First-principles data

Ca2YF7 (I4/mmm) by r2SCAN+rVV10 -> magnetic moment per atom 0.00 μ_B/atom
Na2MnCl4 (Pbam) by a study of an altermagnet's splitting in HSE06 (with r2SCAN+U+rVV10's k-mesh correction) -> average altermagnetic spin splitting (HSE06) 0.003 eV
Ni4GeSi3 (Pm) by DFT (r2SCAN) -> ρ_calc 6.64 g cm⁻³, E_compound − E_competing phases 23 meV per atom, cohesion energy 4.97 eV per atom, electronic DOS g(EF) 0.26 per eV per atom
TiCu, film, in (001) orientation,, ~12 Å thick, outermost Ti replaced by W by DFT (PBE) -> work function 4.96 eV
Y2CF2 (P-3m1) by an optimally tuned hybrid (PBE-based) -> tuned fraction of short-range exact exchange 15.0 %, spread Ω of the Wannier function used in the optimal tuning 3.22 Å²
Lu2ZrO3F4 (C2) by hybrid DFT (HSE06) -> computed Eg 6.71 eV
huebnerite MnWO4 by DFT (r2SCAN) -> atomic volume 11.4 A^3/atom [observed: volume = 11.58 Å³/atom (diffraction)]
Cu3NbTeSe3 (R3m) by r2SCAN with spin-orbit coupling -> spin splitting at the top of the valence band with the r2SCAN meta-GGA 1 meV, r2SCAN Rashba coefficient αR at the valence band maximum 0.09 eV Å, spin splitting at the bottom of the conduction band with the r2SCAN meta-GGA 1 meV, r²SCAN conduction-band-edge Rashba constant 0.08 eV Å
kesterite Cu2ZnSnSe4 (I-4) by DFT (r2SCAN) -> ρ_calc 5.63 g cm⁻³, E_compound − E_competing phases 4 meV per atom, cohesion energy 3.30 eV per atom [observed: density = 5.68 g/cm³ (tetragonal, experimental)]
AuGa2 (Fm-3m) by DFT (PBEsol) -> density of states within about 0.2 eV of the Fermi energy 0.308 states/eV per atom, mean Fermi velocity ⟨vF⟩ 11.17 10⁵ m/s, ħω_p (directional average) 7.638 eV, ⟨ρλ⟩ (orientational average) 10.24 10⁻¹⁶ Ω m²
RuNbO4 (Pc) by DFT (r2SCAN) -> largest site-resolved magnetic moment 1.37 μ_B, saturation magnetic polarisation Js 0.00 T, E(lowest non-FM order) − E(FM) -155.7 meV per magnetic atom
HoTiTa3C5 (R3m), without spin polarization by DFT (PBE) -> ρ_calc 11.56 g cm⁻³, electronic DOS g(EF) 0.27 per eV per atom
Rb2NiFeCl6 (P4/mmm) by r2SCAN+U+rVV10 fit to orders, Monte Carlo -> antiferromagnetic ordering temperature T_N by total-energy mapping 258 K
A15 Ti3Sb by DFT (PBEsol) -> ρ_calc 6.45 g cm⁻³, electronic DOS g(EF) 1.75 per eV per atom
Ge2SeTe (Pmc21) by r2SCAN+rVV10 (remark: doubtful: two programs disagree under rev-vdW-DF2) -> electron effective mass m* 0.24 m_e
ErRhGeH (Pnma) by DFT (r2SCAN) (remark: 4f levels left out) -> computed Eg 0.00 eV
K2MoO4(CO2) (C2) by hybrid DFT (HSE06) -> computed Eg 6.14 eV
MgMnTe2 (Pna21) by r2SCAN+rVV10 -> maximal altermagnetic spin-splitting energy 0.07 eV, mean altermagnetic band splitting 0.007 eV, energy of the lowest non-altermagnetic order relative to the lowest altermagnetic order 12.1 meV per magnetic atom
KLi2Sb (Fm-3m) by DFT-LDA -> electron effective mass m* 0.49 m_e
NaLi5Sb2 (P4/mmm) by DFT (r2SCAN) -> ρ_calc 3.35 g cm⁻³, E_compound − E_competing phases 11 meV per atom, cohesion energy 2.47 eV per atom
TeO2 (Pma2) by r2SCAN+rVV10 -> atomic volume 18.2 A^3/atom [observed: TeO2 (P41212): volume = 14.70 Å³/atom (diffraction)]
RbLiI2 (Pna21) by DFT (r2SCAN) -> computed Eg 4.37 eV
Cr2OF3 (C2) by r2SCAN+U -> E_f -2.62 eV per atom
cubic BAs (F-43m), biaxially strained by +1.5% in the (001) plane by PBE0@PBE -> computed Eg 2.13 eV [observed: unstrained BAs (cubic (zinc blende), F-43m): band gap = 1.82 eV (single crystal, 300 K, UV-visible absorption)]
Ga2NP (R3m), N-site C, substituted fraction x = 1/7 by rSCAN -> density of states within about 0.4 eV of the Fermi energy 0.096 states/eV per atom
SnPbTe2 (P4/mmm) by DFT (PBEsol) -> atomic volume 32.2 A^3/atom
Mg2SbI (P-3m1) by r2SCAN+rVV10 -> E_f -0.73 eV per atom
zinc-blende BeSe (F-43m), +1.2% uniaxial strain along [110] by GFN1-xTB (tight binding) -> E_strain 1.286 meV per atom, uniaxial stress (+ tensile, − compressive) 2.007 GPa
ZrGe (Pnma) by DFT (r2SCAN) -> magnetic moment per atom 0.00 μ_B/atom
ZrN (Fm-3m), with the lattice vectors of TiN by DFT (PBEsol) -> electron-phonon coupling parameter 0.510, average distance an electron travels between collisions at 300 K 12.55 nm
TiTaSi2 (R-3m) by DFT (r2SCAN) -> frequency of the lowest Γ-point optical mode (negative values denote imaginary frequencies) 164.9 cm^-1
Mg2Zr2S5 (P-3m1), wavelength: 633, thickness: 10 by DFT (PBE) -> minimum plasma energy over polarizations 0.78 eV, R at 633 nm 19 %, −ε1/ε2 at 633 nm 0.00, L* 56, color coordinate a* 0.00, CIE b* -17